Calculated properties

[r2SCAN+rVV10] HoMnPS in Pnma (remark: 4f levels left out): calculated bandgap energy = 0.8 eV
[HSE06] LiNaSe4Tb2 in Imma (remark: 4f levels left out): calculated bandgap energy = 2.4 eV
[HSE06] Ba2N3Ta in Cmce: calculated bandgap energy = 2.9 eV
[HSE06] Cr7MgO48S12 in P1: calculated bandgap energy = 0.0 eV
[PBEsol] MoPt in P21/m: calculated bandgap energy = 0.0 eV
[HSE06] Cu2HgS3SeSi in Cm: calculated bandgap energy = 1.4 eV
[GW (G0W0 from r2SCAN)] YNbCo2Sb2 in Pmn21: calculated bandgap energy = 1.1 eV
[DD-PBE0] LaBiIn2O6 in Pmn21, +1% biaxial strain in the (010) plane: calculated bandgap energy = 4.2 eV
[optB88-vdW] Y2Pt3Si in R-3m: calculated bandgap energy = 0.0 eV
[r2SCAN] CuErGe in P63mc (remark: 4f levels left out): calculated bandgap energy = 0.0 eV
[HSE06] F12Hg4Ra in Im-3m: calculated bandgap energy = 0.0 eV
[r2SCAN] La4NiAl in P21/m: calculated bandgap energy = 0.0 eV
[HSE06+D3] Bi2PbTe4 in R-3m: calculated bandgap energy = 0.8 eV; vs experimental value: band gap 0.23 eV (an indirect gap, at 17 K, by angle-resolved photoemission, on a single crystal)
[HSE06] Fr2H6Pd in Fm-3m: calculated bandgap energy = 4.4 eV
[r2SCAN] Al3Mo in C2/m: calculated bandgap energy = 0.0 eV; vs experimental value: Al3Mo (phase not stated): band gap 0 eV (metallic, no gap)
[r2SCAN+rVV10] C6H10N4O in P-1, 0.5 GPa: calculated bandgap energy = 4.2 eV